Reported measurements

Ba5In4Sb6 (Pmmn, Z = 4, 120 K, diffraction) | experimental | volume of the conventional unit cell 2167 Å³
C10H8N2S (P-1, Z = 2, 120 K, diffraction) | experimental | volume of the conventional unit cell 440.4 Å³
ZnH4C2O6 (C2/c, Z = 4, 293 K, diffraction) | experimental | volume of the conventional unit cell 498.2 Å³
MnSbSe2Br (Pnma, 20 atoms per cell) | experimental | volume of the conventional unit cell 511.5 Å³
PtGa (FeSi type (B20), P213, 8 atoms per cell) | experimental | volume of the conventional unit cell 117.6 Å³
CrCuS2 (R3m, hexagonal axes, Z = 3, diffraction) | experimental | volume of the conventional unit cell 196.2 Å³
CsPbF3 (R3c, hexagonal axes, 30 atoms per cell, diffraction) | experimental | volume of the conventional unit cell 655.1 Å³
GdPt (Pnma, Z = 4, polycrystal, diffraction) | experimental | volume of the conventional unit cell 178.3 Å³
Zn2AsHO5 (P-1, 18 atoms per cell, diffraction) | experimental | volume of the conventional unit cell 209.5 Å³
FePSe3 (R-3, hexagonal axes, 30 atoms per cell, 154 K) | experimental | volume of the conventional unit cell 675.2 Å³
TiN (Fm-3m, 8 atoms per cell, 298 K, powder XRD) | experimental | volume of the conventional unit cell 76.55 Å³
La (fcc, Fm-3m, 4 atoms per cell, polycrystal, 293 K, X-ray diffraction) | experimental | volume of the conventional unit cell 149.3 Å³